formula	space group	case	method	remark	result	measured
orthorhombic KAuO₂ (potassium aurate(III))	Cmce	-	r2SCANh	-	calculated direct gap Eg^dir 3.07 eV; mass per unit volume 6.81 g/cc	KAuO2 (Pmmm): density 7.06 g/cm³ (X-ray powder diffraction)
zincite (zinc monoxide)	-	+3.6% biaxial strain in (0001), no Poisson relaxation	rigid-ion Morse (force field)	-	E_strained − E_unstrained 29.79 meV atom⁻¹; avg. in-plane stress (+ = tension) 10.40 GPa	-
rhombohedral La₂CoMnO₆ (lanthanum cobalt manganese oxide)	R3̄	-	PBEsol+DMFT at 600 K	-	magnetic-ion contribution to the states at the poorer edge of that gap 11 %	-
Mg2GeO4	Pnma	temperature: 300	Boltzmann equation in PET-MAD, on a structure that the potential relaxed and DFT didn't	-	orientationally averaged κph at T = 300 K from the BTE with MLIP force constants 7.40 W/mK; κL along the highest-κL direction (BTE, MLIP, 300 K) 9.01 W/mK; lattice contribution to the thermal conductivity at 300 K, minimized over direction (Boltzmann equation, ML interatomic potential) 4.75 W/mK; ratio of κL along the most conductive direction to that along the least conductive at 300 K (Boltzmann transport, ML interatomic potential) 1.90; mean phonon thermal conductivity κph at 300 K for isotopically pure material (Boltzmann transport, machine-learned force field) 7.55 W/mK; average phonon linewidth-to-frequency ratio at 300 K from the Boltzmann transport equation with a machine-learned interatomic potential 1.7 %	-
ScYAl2N4	R3m	-	PBEsol	doubtful: the gap is so narrow that the bands may be inverted	hole effective mass mh* harmonically averaged over directions 0.411 mₑ	-
monoclinic O₅STe	Cc	-	G₀W₀@r2SCAN (with r2SCAN's spin-orbit coupling added)	-	calculated G0W0+SOC direct band gap 5.96 eV; lowest direct bandgap relative to the fundamental bandgap (one-shot GW with spin-orbit interaction) 0.09 eV	-
orthorhombic KBeF₃ (potassium trifluoroberyllate)	P2₁2₁2₁	-	r2SCAN	-	mass per unit volume 2.40 g/cc; decomposition energy (negative if stable) -3 meV atom⁻¹; energy of cohesion 4.84 eV/atom	-
wurtzite cadmium(II) selenide	P6₃mc	under 1 GPa pressure	LDA	-	CBM effective mass 0.05 mₑ	CdSe (P63mc) at ambient pressure: electron mass 0.13 m_e (at Γ)
monoclinic CaMg₄Sb₄Sr	C2/m	-	revTPSS	-	hole effective mass mh* harmonically averaged over directions 0.235 mₑ; excess enthalpy over a mechanical mixture of P3̄m1 CaMg₂Sb₂ and P3̄m1 SrMg₂Sb₂ 3.664 meV atom⁻¹	-
cubic HfPdSi	F4̄3m	-	PET-OMAD-S (machine-learned potential)	without LO-TO splitting	highest Γ-point phonon frequency 274 cm⁻¹	-
zinc-blende ZnS	-	-	PW91	-	volume per atom 20.4 Å3/atom	volume 19.09 Å³/atom (diffraction)
monoclinic GeMoSi₇W₃	Cm	biaxially strained by -1.2% in the (001) plane	PBEsol	-	density of states within about 0.4 eV of the Fermi energy 0.133 states/eV per atom; E_strained − E_unstrained 6.597 meV atom⁻¹; avg. in-plane stress (+ = tension) -6.539 GPa	-
LiCaLaCl6	P3	-	r2SCAN+rVV10	-	mass per unit volume 3.28 g/cc; decomposition energy (negative if stable) 30 meV atom⁻¹; energy of cohesion 4.42 eV/atom	-
hexagonal SiO₂ (silicon(IV) oxide)	P6₄22	uniaxially strained by -1% along [112̄0]	PBEsol	-	E_strained − E_unstrained 0.587 meV atom⁻¹; uniaxial stress (tension positive) -1.210 GPa	-
ScSbTe	P4/nmm	-	r2SCAN+rVV10	-	mass per unit volume 6.45 g/cc; decomposition energy (negative if stable) 53 meV atom⁻¹; energy of cohesion 4.17 eV/atom; DOS at EF 0.17 per eV per atom	-
orthorhombic Si₂TiZr	Pmn2₁	-	PBE	-	ΔHf -0.84 eV/atom	-
trigonal NbPb₈Se	P3̄m1	-	r2SCAN	-	mass per unit volume 10.41 g/cc; decomposition energy (negative if stable) 56 meV atom⁻¹; energy of cohesion 3.28 eV/atom; DOS at EF 0.43 per eV per atom	-
LaSnI5	Cmcm	-	G₀W₀@r2SCAN (with r2SCAN's spin-orbit coupling added)	-	calculated G0W0+SOC direct band gap 2.11 eV; lowest direct bandgap relative to the fundamental bandgap (one-shot GW with spin-orbit interaction) 0.70 eV	-
orthorhombic Al₂Sb₂Sn	Pnma	-	HSE06+D3	-	ΔHf -0.10 eV/atom	-
Sr2LuSbO6	Fm-3m	compare: structure	RPBE against the same structure	-	RPBE energy relative to the lower-energy structure reported for its trial 38 meV atom⁻¹	-
cubic perovskite CsF₃Hg	-	-	r2SCAN+rVV10	-	volume per atom 18.9 Å3/atom	volume 19.09 Å³/atom (diffraction)
ThRhSb	Pnma	-	r2SCAN+rVV10	-	volume per atom 23.6 Å3/atom	-
monoclinic NaBe₂(BO₃)F₂ (sodium beryllium borate fluoride)	C2	-	HSE06	-	calculated E_gap 7.92 eV	-
orthorhombic BNiTi	Cmcm	compare: mixture	PBEsol against the same mixture	-	energy above the competing phase assemblage at the GGA-PBEsol level 69 meV atom⁻¹	-